Computed values

* PuIrIn₅ [P4/mmm]: r²SCAN occupation n_5s per In atom 1.0, occupied In 5s band center relative to the Fermi level -5.68 eV, occupation n_5p per In atom 1.8, occupied In 5p band center relative to the Fermi level -3.18 eV
* MgPt₄Sn [I4/mmm]: GGA-PBEsol total magnetic moment per atom 0.00 μB/atom
* Hg₂Mn₃O₈ [C2/m]: r2SCAN+U enthalpy of formation -1.42 eV/atom
* PbS₂ (lead(IV) sulfide) [Pa3̄]: HSE06, on the structure from r2SCAN+rVV10 high-frequency dielectric constant (HSE06) 7.92
* Sc₅In₂Te₂ [Cmce]: r²SCAN modulus of rigidity (G) 37.4 GPa, modulus of elasticity 95.0 GPa, transverse contraction ratio 0.27, crystal density 5.44 g/cm3, bulk modulus −V(∂P/∂V) 68.9 GPa, AU 0.11
* DyBi [Fm-3m]: r2SCAN+rVV10 stiffness coefficient c11 154 GPa, stiffness coefficient c12 16.4 GPa, stiffness coefficient c44 25.9 GPa
* AuSiAs [C2]: r2SCAN + SOC (remark: The undoped crystal's own electrons and holes change the coefficient by 10 μV/K or more up to 10¹⁸ per cm³ at 600 K and up to 10¹⁹ at 900 K, and the second set's often at heavier doping and lower temperature too. Those values hang on the gap, and on giving electrons and holes the same relaxation time. r2SCAN usually makes a gap too narrow. HSE06 gives these bands a gap of 0.78 eV) relaxation-time-normalized electrical conductivity of the undoped crystal along its most conductive axis at 300 K 6.2e-05 ×10¹⁸ per Ω m s, relaxation-time-normalized electrical conductivity of the undoped crystal along its most conductive axis at 600 K 0.066 ×10¹⁸ per Ω m s, relaxation-time-normalized electrical conductivity of the undoped crystal along its most conductive axis at 900 K 0.88 ×10¹⁸ per Ω m s, relaxation-time-normalized conductivity at 300 K (undoped, second-highest principal value) 1.7e-05 ×10¹⁸ per Ω m s, relaxation-time-normalized conductivity at 600 K (undoped, second-highest principal value) 0.026 ×10¹⁸ per Ω m s, relaxation-time-normalized conductivity at 900 K (undoped, second-highest principal value) 0.44 ×10¹⁸ per Ω m s
* WPt₃ [Pm3̄m]: N12 lowest optical phonon frequency at Γ (imaginary shown as negative) 97.52 cm⁻¹
* MoCo [P4/mmm]: GGA-PBEsol lowest optical phonon frequency at Γ (imaginary shown as negative) 181.4 cm⁻¹
* TeAsI [P2₁/m], As_I⁰ defect, 24-atom host supercell: r2SCAN+D3(BJ) mean outward NN displacement Δr around the defect -0.356 Å, max. displacement of host atoms 0.438 Å
* LaV₂Al₂₀ [Fd3̄m]: r2SCAN+rVV10 V/N 16.5 Å³/atom [observed: volume = 16.99 Å³/atom (diffraction)]
* a-(HfO₂)₀.₅₂₃(TiO₂)₀.₃₄₁(La₂O₃)₀.₁₃₆: r2SCAN+rVV10 (remark: a learned potential made the glass) mass per unit volume 7.065 g/cm3, modulus of elasticity 112.688 GPa, mean cation coordination number 6.309, mean bond length 2.171 Å, formation energy per atom (E_form) -3.647 eV/atom